Within r²SCAN, Nd8PoO3(AsO4)7F (P1) is found to have a cell volume per atom of 13.5 A^3/atom.

Within r²SCAN, ScZrP2 (R-3m) is found to have an electronic DOS in a window of about ±0.4 eV centered on the Fermi energy of 0.349 states/eV per atom.

gallium(II) iodide (R3c, no. 161) was studied in r²SCAN+rVV10, where its ΔH_f equals -0.48 eV per atom.

Substitutional fluorine on the oxygen site (F(O)) in scheelite-type yttrium orthovanadate was studied in r²SCAN with HSE06 band edges, where its (+/0) donor level above the valence band equals 2.88 eV and its (+/0) donor level below the conduction band equals 1.52 eV.

C5H7Cl2NO2 (P2_1/c, no. 14) was studied in r²SCAN+rVV10, where its V_zz(N) equals -3.87 ×10²¹ V/m², its EFG asymmetry parameter η at the N site equals 0.89, its N quadrupolar coupling constant C_Q (absolute value) equals 1.91 MHz and its highest-frequency N NQR line equals 1.86 MHz.

SrRh3 (R-3m, no. 166) was studied in r²SCAN, where its imaginary part of the interband dielectric function at 3 eV equals 11 and its imaginary part of the interband dielectric function at 5 eV equals 5.6.

Within r²SCAN with the RPA's correction, a neutral vacant carbon site (Va(C)) in Ti3VC4 (R-3m, no. 166) is found to have a RPA-corrected vacancy formation energy of the most electronegative element of 0.20 eV.

Within PBE, orthorhombic silicon disulfide is found to have a cell volume per atom of 33.0 A^3/atom. In the lab, SiS2 (Ibam) shows a volume of 24.96 Å³/atom (diffraction).

BaV2F6 (P-31m) was studied in r²SCAN+U, where its shear modulus equals 16.8 GPa, its Young's modulus E equals 46.3 GPa, its Poisson's ratio equals 0.38, its density equals 4.01 g/cc, its B equals 64.4 GPa and its universal anisotropy equals 1.9.

Within HSE06, SrVO3 (P2_1/m, no. 11) is found to have a calculated gap between the highest occupied and lowest unoccupied levels of 2.509 eV and a largest single-site spin moment (m_max) of 0.803 Bohr magnetons.

Substitutional arsenic on the tellurium site (As(Te)) in KTlTe2 (I4/mcm, no. 140) (site fraction 1/16) was studied in r²SCAN0, where its calculated max. energy gap near E_F equals 1.670 eV, its calculated gap between the highest occupied and lowest unoccupied levels equals 1.670 eV, its total spin moment per cell equals 1 Bohr magnetons and its largest single-site spin moment (m_max) equals 0.563 Bohr magnetons.

Within rMS-RPBEl, Ba2SrMg (F-43m, no. 216) is found to have a ΔH_f of 0.07 eV per atom.

Pt2Au2Zn3 (C2/m, no. 12) was studied in r²SCAN, where its color coordinate L* equals 80, its colour parameter a* equals -1, its b* value equals 5 and its C* (CIELAB color) equals 5.

Within r²SCAN, KPN2 (I-42d, no. 122) is found to have a compression modulus of 151 GPa.

Ti6Co7Al16 (Fm-3m) was studied in r²SCAN, where its Bader volume averaged over Ti sites equals 12.2 Å³, its Bader volume averaged over Co sites equals 27.0 Å³ and its Bader volume averaged over Al sites equals 8.5 Å³.

Mn2Ni3Ir3 (Pmmm, no. 47) was studied in r²SCAN, where its small-sphere absorption in water over the 400–700 nm range equals 8.9 μm²/μm³ and its small-sphere absorption in water over the 700–1350 nm range equals 3.3 μm²/μm³.